Within Tersoff (force field), cubic gallium arsenide (+1.2% uniaxial deformation along [110]) is found to have an average volume per atom of 22.7 A^3/atom. When unstrained GaAs (F-43m) is measured, the volume is 22.59 Å³/atom (diffraction).

Within r²SCAN, Mg2Ga [P-62m] is found to have a hyperbolic bandwidth of 0.00 eV, a C*_ab of 2, a CIE L* of 90, a red–green coordinate a* of 0.00, a b* of -2 and a smallest principal plasma frequency ħω_p of 3.88 eV.

Within GGA-PBE, zinc-blende SiGe(110) surface (film thickness: 7.8 Å, termination: H) is found to have a calculated minimum direct band gap of 1.267 eV.

Within PET-OMAD-S+D3(BJ) (machine-learned potential), MgCdS2 [P3m1] (+3% uniaxial deformation along [0001]) is found to have a κ_l,avg (300 K) of 10.30 W/m·K, an in-plane (⊥ c) lattice thermal conductivity at 300 K of 10.96 W/m·K, a lattice thermal conductivity in the c direction at 300 K of 8.980 W/m·K and an average lattice thermal conductivity of the isotopically pure crystal at 300 K of 10.61 W/m·K.